DFT results

DFT (r2SCAN) gives Co10AlB3 [Fm-3m] an average volume per atom of 9.9 A^3/atom.
DFT (PBEsol) predicts that TiMoNiAl [F-43m] has a formation enthalpy of -0.22 eV atom⁻¹.
r2SCAN+rVV10 predicts that Er7Au2Te2 [C2/m, no. 12] has an average volume per atom of 26.4 A^3/atom. When it is measured, the volume is 26.43 Å³/atom (293 K, diffraction).
DFT (r2SCAN) predicts that Y4Ga12Al [Im-3m, no. 229] has a formation enthalpy of -0.52 eV atom⁻¹.
DFT (r2SCAN) predicts that InHf3F15 [R-3c, no. 167] has a modulus of the hafnium nuclear quadrupole coupling e²Qq/h of 847 MHz and a highest Hf NQR frequency of 174 MHz.
hybrid DFT (HSE06) gives ZnNpF6 [Fm-3m, no. 225] a theoretical minimum direct band gap of 4.24 eV.
r2SCANh predicts that Y24Cu7CrO48 [P-1, no. 2] has a theoretical VBM–CBM gap of 1.44 eV.
DFT (r2SCAN) gives ScTa3Fe8 [R3m, no. 160] a Fermi-level DOS including spin-orbit effects of 0.78 per eV per atom and an atomization energy per atom with SOC of 5.39 eV atom⁻¹.
r2SCAN+rVV10 gives Sr4NpN4 [C2/m, no. 12] a hole effective mass along [010] of 0.54 m₀, a m_h at 8° to the (100) plane normal of 1.1 m₀ and a hole mass 8° off the c-axis of 3.0 m₀.
DFT (r2SCAN) predicts that MnPd5As [P4/mmm, no. 123] (-3% isotropic strain within the (001) plane) (remark: not the ground state) has a net spin moment of 0.00 Bohr magnetons per atom.
DFT (r2SCAN) predicts that ScRuSn [I4/mmm, no. 139] has a ρλ along the worst axis of 105 ×10⁻¹⁶ Ω m².
DFT (r2SCAN) predicts that MgZn2F6 [P-31m, no. 162] has a conduction-band effective mass of 0.51 m₀.
r2SCAN+rVV10 predicts that AuGaTe2 [P1, no. 1] has an energy above the hull (EAH) of 86 meV/atom, an E_coh per atom of 3.14 eV atom⁻¹, a crystallographic density D_x of 7.17 g/cm³ and a heat of formation with spin-orbit effects included of -0.166 eV atom⁻¹.
r2SCAN+rVV10 predicts that CaMgSe2 [Cmcm, no. 63] has an energy above the hull (EAH) of 92 meV/atom, an E_coh per atom of 4.17 eV atom⁻¹ and a crystallographic density D_x of 3.67 g/cm³.
r2SCAN+U+rVV10 predicts that InTiVCl6 [C2/c, no. 15] has an electron effective mass along a direction 2° from [101] of 6.2 m₀ and an electron effective mass m_e* at 27° from a of 27 m₀.
r2SCAN+U predicts that Sr2CrWO6 [P21/c, no. 14] has a conduction-band effective mass along b of 0.46 m₀, an electron effective mass m_e* at 2° from a of 0.51 m₀ and an electron effective mass along a direction 2° from the reciprocal axis c* of 6.8 m₀.
r2SCAN+rVV10 gives C9H4Cl3IO [P-1, no. 2] a shear elastic modulus of 5.2 GPa, a Young's modulus E of 13.5 GPa, a Poisson's coefficient ν of 0.30, a crystallographic density D_x of 2.26 g/cm³, a bulk modulus of 10.6 GPa and a universal anisotropy index A^U of 2.9.
DFT (r2SCAN) gives PtSc6Se3S2 [C2/m, no. 12] an interband contribution to ε_2 at 3 eV of 3.1 and an interband contribution to ε_2 at 5 eV of 8.7.
AM05 predicts that HfV2In [P4/mmm, no. 123] (remark: not the ground state; doubtful) has a density of states within about 0.2 eV of the Fermi energy of 1.432 states/eV per atom and a Fermi velocity averaged over the Fermi surface of 1.973 10⁵ m/s.
r2SCAN+rVV10 with HSE06 band edges predicts that a vacancy on the antimony sublattice in Ga2AlSb3 [I-4m2, no. 119] (2c site (0, 0.5, 0.25), most favorable growth conditions for this defect) (remark: further charges may be stable) has a formation energy at the VBM for charge state +1 of 2.52 eV, a formation energy at the VBM for charge state 0 of 2.82 eV, a formation energy at the VBM for charge state -1 of 3.13 eV, a formation energy at the VBM for charge state -2 of 4.11 eV and a formation energy at the VBM for charge state -3 of 4.97 eV.
hybrid DFT (HSE06) gives LaAu2Cu2 [I4/mmm, no. 139] a theoretical VBM–CBM gap of 0.00 eV.
DFT (r2SCAN) predicts that Nb3Mo2Pd [P4/mmm, no. 123] has a Nb 4d projected DOS at the Fermi level (states/eV per Nb atom) of 1.06, a Mo 4d projected DOS at the Fermi level (states/eV per Mo atom) of 0.48 and a Pd 4d projected DOS at the Fermi level (states/eV per Pd atom) of 0.59.
r2SCAN+U+rVV10 predicts that V2O3(OH)2 [C2/m, no. 12] has a specific heat at constant volume at 298 K of 0.742 J/(g K).
DFT (r2SCAN) predicts that Ba4PtSi3 [Pmm2, no. 25] has an elastic constant C44 of 17.1 GPa, an elastic constant C55 of 8.1 GPa and an elastic constant C66 of 19.0 GPa.